LuCu<sub>4</sub>In(10-12) surface (space group P6<sub>3</sub>mc, no. 186)
functional: r2SCAN
specific surface energy: 1.6 J/m^2

Ge5S4Te (space group I-4m2)
functional: SCAN+rVV10
electronic DOS in a window of about ±0.2 eV centered on the Fermi energy: 0.350 states/eV per atom

Cu<sub>2</sub>MgSiS<sub>4</sub> (space group I-42m, no. 121)
functional: HSE06
calculated E<sub>gap</sub>: 3.0 eV
experimental value: Cu2MgSiS4 (orthorhombic, Pmn21): band gap = 3.2 eV

Th<sub>2</sub>CBr<sub>3</sub> (space group C2/m, no. 12)
functional: HSE06
calculated E<sub>g</sub> (direct): 0.84 eV
calculated band gap including spin-orbit coupling: 0.27 eV
calculated SOC-corrected minimum direct gap: 0.82 eV

BiZn<sub>2</sub>SbO<sub>6</sub> (space group R3, no. 146)
functional: r2SCAN
remark: without LO-TO splitting
top zone-centre optical mode: 671 1/cm

non-crystalline (MgO)<sub>0.577</sub>(SiO<sub>2</sub>)<sub>0.392</sub>(Al<sub>2</sub>O<sub>3</sub>)<sub>0.031</sub>
functional: r2SCAN
remark: a learned potential made the glass
calculated E<sub>g</sub> including tail states: 4.092 eV

MgZnTeSe (space group R3m, no. 160), temperature: 300, mass of: Mg, mass: 112.4
functional: Boltzmann equation in r2SCAN+rVV10, with Mg's mass set to 112.4
r2SCAN Boltzmann-transport lattice thermal conductivity κ<sub>lat</sub> at room temperature, averaged over x, y and z, with the mass of one element artificially changed: 10.40 W/mK
largest eigenvalue of κ<sub>lat</sub> (r2SCAN, phonon BTE, T = 300 K, one element's mass altered): 11.37 W/mK
lowest directional κ<sub>L</sub> at room temperature (r2SCAN, phonon BTE, mass of one element altered): 8.45 W/mK
ratio of maximum to minimum directional lattice thermal conductivity at room temperature from the Boltzmann transport equation with r2SCAN and an altered atomic mass for one element: 1.35
direction-averaged κ<sub>L</sub> at room temperature without isotope scattering (r2SCAN phonon BTE, modified atomic mass for one element): 10.89 W/mK
mean relative phonon linewidth at room temperature (BTE, r2SCAN, one element's mass changed): 1.14 %

HfZrCo<sub>4</sub>Si<sub>2</sub> (space group P-1, no. 2)
functional: r2SCAN
shear modulus: 99 GPa
Young modulus: 249 GPa

Ta2Nb3Mo2 (space group I4mm), (110) surface
functional: r2SCAN
specific surface energy: 2.5 J/m^2

Nb<sub>4</sub>N<sub>5</sub> (space group I4/m, no. 87)
functional: PBEsol with the coupling to phonons
Sommerfeld coefficient: 7.54 mJ/(mol K²)

Tl<sub>2</sub>Re<sub>3</sub>S<sub>6</sub> (space group C2/c, no. 15)
functional: r2SCAN
shear modulus: 21.2 GPa
Young modulus: 54.5 GPa
Poisson's ratio (μ): 0.29
density ρ: 7.92 g/cm^3
bulk modulus: 42.3 GPa
universal elastic anisotropy (A<sub>U</sub>): 0.64

Pb<sub>2</sub>MnTeO<sub>6</sub> (space group Fm-3m, no. 225)
functional: PET-OMat-S (machine-learned potential)
remark: not the ground state
mean atomic volume: 14 Å³ per atom

ZrTiAs (space group I4/mmm, no. 139)
functional: the RPA on the bulk modulus (on r2SCAN's orbitals)
RPA bulk modulus: 144 GPa

Mn<sub>2</sub>CoGe (space group P4/mmm, no. 123), -3% biaxial strain in the (001) plane
functional: PBEsol+SOC
magnetization M: 1.2 Bohr magnetons per atom
experimental value: unstrained Mn2CoGe (F-43m): saturation moment per atom = 0.7475 μB (polycrystal, 5 K, SQUID)

ZnCoPu<sub>2</sub>O<sub>8</sub> (space group Cmmm, no. 65)
functional: HSE06
largest sphere-integrated Co moment magnitude: 2.55 μ_B
largest sphere-integrated Pu moment magnitude: 2.00 μ_B
largest sphere-integrated O moment magnitude: 0.12 μ_B

CaY<sub>2</sub>VO<sub>6</sub> (space group P1, no. 1)
functional: r2SCAN+U
effective mass of holes in a direction inclined at 22° to [101]: 5.0 m_e
effective hole mass along a direction 8 degrees from the crystallographic b axis: 17 m_e

KN<sub>2</sub>SO<sub>2</sub>F<sub>5</sub> (space group P2<sub>1</sub>/m, no. 11)
functional: r2SCAN+rVV10
energy above the convex hull: 296 meV atom⁻¹
E<sub>coh</sub>: 3.46 eV atom⁻¹
density ρ: 2.70 g/cm^3

P3121 AlPO4(10-10) on Pbcm TlF(100)
functional: r2SCAN+rVV10
work of separation W<sub>sep</sub>: 0.15 J/m^2
shortest nearest-neighbour distance across the interface: 3.01 angstrom
interface dipole: 0.05 eV

MnInCr<sub>2</sub>O<sub>6</sub> (space group P1, no. 1)
functional: r2SCAN+U and HSE06
remark: signs depend on the cell's orientation
piezoelectric coefficient d<sub>21</sub>: -0.5 pC/N
piezoelectric coefficient d<sub>22</sub>: 0.8 pC/N
piezoelectric coefficient d<sub>23</sub>: -0.7 pC/N
piezoelectric coefficient d<sub>24</sub>: 0.3 pC/N
piezoelectric coefficient d<sub>25</sub>: 1.2 pC/N
piezoelectric coefficient d<sub>26</sub>: 4.4 pC/N

Sr<sub>5</sub>Pd<sub>2</sub>Au (space group I4/mcm, no. 140)
functional: r2SCAN
colour parameter L*: 79
a*: -1
yellowness (b*): 7
C* value in CIELAB color space: 7

Sr<sub>2</sub>PtCuIn<sub>4</sub> (space group Amm2, no. 38)
functional: r2SCAN
average Bader volume of Sr: 20.0 Å3
average Bader volume of Pt: 28.0 Å3
average Bader volume of Cu: 19.8 Å3
average Bader volume of In: 27.2 Å3

CsRb<sub>2</sub>Ag<sub>3</sub>Bi<sub>2</sub> (space group R-3m, no. 166)
functional: PBEsol
formation energy per atom: -0.2 eV atom⁻¹

RuIn<sub>2</sub> (space group P4/mmm, no. 123)
functional: vdW-DF3-opt1
electronic DOS in a window of about ±0.2 eV centered on the Fermi energy: 0.445 states/eV per atom
average Fermi velocity: 7.465 10⁵ m/s

barium sulfate (BaSO<sub>4</sub>) (space group Pnma, no. 62)
functional: MACE-MPA-0 (a learned potential that was trained on PBE), at its own relaxed structure and not DFT's
formation energy per atom: -2.2 eV atom⁻¹
experimental value: formation enthalpy = -1473.2 kJ/mol (298 K)